DFT results

When SrF2 (Fm-3m) at ambient pressure is measured, the Grüneisen parameter is 1.62 (298 K, from thermal expansion, thermal and elastic data), the heat capacity is 70 J/(mol K) (298 K) and the standard entropy is 82.1 J/(mol K) (298 K). When SrF2 (fluorite, Fm-3m) at ambient pressure is measured, the linear thermal expansion coefficient is 18.1 10⁻⁶/K (single crystal). cubic SrF2 (Fm-3m, #225) (at 6 GPa) was studied in PET-OMAD-S (machine-learned potential), where its lowest q = 0 optical phonon frequency ν_opt (minus sign if imaginary) equals 253.9 cm^-1, its αV/3 (300 K) equals 13.41 ×10⁻⁶ K⁻¹, its Grüneisen γ(300 K) equals 1.594, its Cp (300 K) equals 67.71 J/(mol K) and its entropy at 298.15 K equals 75.12 J/(mol K).

Experimentally, CaTe (Fm-3m) has a standard entropy of 80.8 J/(mol K) (B1, 298.15 K). rock-salt CaTe (Fm-3m) was studied in DFT-PBEsol, where its αV/3 (300 K) equals 15.54 ×10⁻⁶ K⁻¹, its Grüneisen γ(300 K) equals 1.475, its Cp (300 K) equals 49.22 J/(mol K) and its entropy at 298.15 K equals 80.76 J/(mol K).

SCl4 (I-43m) was studied in a learned potential, harmonic, on a structure that the potential relaxed and DFT didn't, where its upper-to-lower edge frequency ratio of the lowest phonon band gap (machine-learning potential, 1 if no gap) equals 1.16, its zero-point vibrational energy (ZPVE) from a machine-learning interatomic potential equals 36.2 meV atom⁻¹ and its harmonic lattice entropy at 298 K from ML force field phonons equals 171.0 J/(mol K).

Within DFT-PBEsol, GaAl2N3 (P3m1) is found to have an entropy at 298.15 K of 74.22 J/(mol K).

Within PBEsol, quasi-harmonic to first order, at constant pressure, with the electrons' part, if any, VScO4 (Cmcm, #63) is found to have an isobaric heat capacity Cp at 300 K (PBEsol) of 110.4 J/(mol K).

Within PBEsol, harmonic, Be2AuTa2 (P4/mbm, #127) (element: Au) is found to have a top-to-bottom frequency ratio of the lowest-lying gap in the PBEsol phonon spectrum (1 when there is no gap) of 2.94, a ZPE (PBEsol) of 54.8 meV atom⁻¹, a vibrational entropy at 298 K (PBEsol) of 130.0 J/(mol K), a PBEsol gold phonon band center of 123 cm^-1, a PBEsol ⟨F⟩ of Au of 197 N/m and a PBEsol rms displacement of Au along one axis at 0 K of 0.0275 Å.

Within PBEsol, harmonic, In4Ba (I4/mmm, #139) (element: Ba) is found to have a top-to-bottom frequency ratio of the lowest-lying gap in the PBEsol phonon spectrum (1 when there is no gap) of 1.2, a ZPE (PBEsol) of 16.4 meV atom⁻¹, a vibrational entropy at 298 K (PBEsol) of 248.5 J/(mol K), a PBEsol barium phonon band center of 64 cm^-1, a PBEsol ⟨F⟩ of Ba of 36 N/m and a PBEsol rms displacement of Ba along one axis at 0 K of 0.0461 Å.

Within PBEsol, quasi-harmonic to first order, at constant pressure, with the electrons' part, if any, Nb6Zr3Ge2C7 (R-3m, #166) is found to have an isobaric heat capacity Cp at 300 K (PBEsol) of 360 J/(mol K).

Within PBEsol, quasi-harmonic to first order, at constant pressure, TiP2 (P4/nmm, #129) is found to have an isobaric heat capacity Cp at 300 K (PBEsol) of 66.0 J/(mol K).

Experimentally, ScSi (Cmcm) has a linear thermal expansion coefficient of 9.4 10⁻⁶/K (293 to 853 K). CrB-type ScSi was studied in DFT-PBEsol, where its lowest q = 0 optical phonon frequency ν_opt (minus sign if imaginary) equals 187.5 cm^-1, its αV/3 (300 K) equals 8.784 ×10⁻⁶ K⁻¹, its Grüneisen γ(300 K) equals 1.368, its Cp (300 K) equals 44.88 J/(mol K) and its entropy at 298.15 K equals 46.16 J/(mol K).

In experiments on InTe (I4/mcm), the heat capacity is 50.68 J/(mol K) (298.15 K, adiabatic calorimetry) and the standard entropy is 25.26 cal/(mol K) (298 K). NaCl-type InTe was studied in PET-OMAD-S (machine-learned potential), where its αV/3 (300 K) equals 24.22 ×10⁻⁶ K⁻¹, its Grüneisen γ(300 K) equals 2.340, its Cp (300 K) equals 51.72 J/(mol K) and its entropy at 298.15 K equals 100.84 J/(mol K).

Within PET-MAD, anharmonic (SCPH), on a structure that the potential relaxed and DFT didn't, SnZnN2 (Pmc21, #26) (temperature: 50) is found to have a vibrational entropy at 50 K from SCPH with a machine-learning potential of 5.2 J/(mol K) and a SCPH stabilisation temperature with a machine-learned force field of 0.0 K.

Within DFT-PBEsol, rocksalt RbH (Fm-3m, #225) (remark: doubtful) is found to have an αV/3 (300 K) of 37.50 ×10⁻⁶ K⁻¹, a Grüneisen γ(300 K) of 1.127, a Cp (300 K) of 40.60 J/(mol K) and an entropy at 298.15 K of 62.86 J/(mol K).

Hf2Si (I4/mcm, #140) was studied in DFT-PBEsol, where its lowest q = 0 optical phonon frequency ν_opt (minus sign if imaginary) equals 108.2 cm^-1, its αV/3 (300 K) equals 6.888 ×10⁻⁶ K⁻¹, its CTE perpendicular to c at 300 K equals 5.487 ×10⁻⁶ K⁻¹, its c-axis coefficient of thermal expansion (CTE) at 300 K equals 9.689 ×10⁻⁶ K⁻¹, its Grüneisen γ(300 K) equals 1.467 and its Cp (300 K) equals 70.29 J/(mol K).

In experiments on AlLiO2 (phase not stated), the standard entropy is 53.3 J/(mol K) (298 K). layered alpha-AlLiO2 was studied in a learned potential, harmonic, on a structure that the potential relaxed and DFT didn't, where its upper-to-lower edge frequency ratio of the lowest phonon band gap (machine-learning potential, 1 if no gap) equals 1, its zero-point vibrational energy (ZPVE) from a machine-learning interatomic potential equals 87.0 meV atom⁻¹ and its harmonic lattice entropy at 298 K from ML force field phonons equals 44.4 J/(mol K).

Within DFT-PBEsol, CO2 (I-42d) is found to have an entropy at 298.15 K of 21.066 J/(mol K).

RbYS2 (R-3m) was studied in PET-OMAD-S (machine-learned potential), where its lowest q = 0 optical phonon frequency ν_opt (minus sign if imaginary) equals 75.60 cm^-1, its αV/3 (300 K) equals 16.93 ×10⁻⁶ K⁻¹, its CTE perpendicular to c at 300 K equals 14.20 ×10⁻⁶ K⁻¹, its c-axis coefficient of thermal expansion (CTE) at 300 K equals 22.40 ×10⁻⁶ K⁻¹, its Grüneisen γ(300 K) equals 1.523 and its Cp (300 K) equals 96.32 J/(mol K).

GaInScN3 (P3m1, #156) was studied in DFT-PBEsol, where its Cp (300 K) equals 123.30 J/(mol K), its entropy at 298.15 K equals 122.70 J/(mol K) and its direction-averaged n(0) equals 3.077.

GaNaTe2 (I4/mcm, #140) (element: Na) was studied in a learned potential, harmonic, at constant volume, on a structure that the potential relaxed and DFT didn't, where its lattice specific heat Cv at 298 K (harmonic phonons, ML potential) equals 96.8 J/(mol K).

Within PET-OMAD-S (machine-learned potential), Na3As-type Li3P is found to have a lowest q = 0 optical phonon frequency ν_opt (minus sign if imaginary) of 125.4 cm^-1, an αV/3 (300 K) of 21.96 ×10⁻⁶ K⁻¹, a CTE perpendicular to c at 300 K of 25.91 ×10⁻⁶ K⁻¹, a c-axis coefficient of thermal expansion (CTE) at 300 K of 14.05 ×10⁻⁶ K⁻¹, a Grüneisen γ(300 K) of 1.099 and a Cp (300 K) of 84.20 J/(mol K).

Within r²SCAN+rVV10, harmonic, at constant volume, pyrite-type OsTe2 (element: Te) is found to have a harmonic heat capacity at 298 K by r2SCAN of 71.1 J/(mol K).

NaMg5 (P-62m) was studied in DFT-PBEsol, where its αV/3 (300 K) equals 26.79 ×10⁻⁶ K⁻¹, its Grüneisen γ(300 K) equals 1.449, its Cp (300 K) equals 148.74 J/(mol K) and its entropy at 298.15 K equals 202.26 J/(mol K).

Nb2BAs (P63/mmc, #194) was studied in PET-OMAD-S (machine-learned potential), where its lowest q = 0 optical phonon frequency ν_opt (minus sign if imaginary) equals 116.0 cm^-1, its αV/3 (300 K) equals 6.244 ×10⁻⁶ K⁻¹, its Grüneisen γ(300 K) equals 1.420, its Cp (300 K) equals 84.00 J/(mol K) and its entropy at 298.15 K equals 91.92 J/(mol K).

Experimentally, CaCl2 (Pnnm) has a standard entropy of 105 J/(mol K) (298 K). Experimentally, CaCl2 (orthorhombic C35, Pnnm) has a heat capacity of 72.61 J/(mol K) (298 K). Within r²SCAN, harmonic, PbCl2-type CaCl2 is found to have an upper edge divided by lower edge of the lowest-frequency gap in the r2SCAN phonon spectrum (set to 1 without a gap) of 1, a zero-point energy (r2SCAN) of 29.1 meV atom⁻¹, a vib. entropy (298 K, r2SCAN) of 104.1 J/(mol K) and a harmonic heat capacity at 298 K by r2SCAN of 71.1 J/(mol K).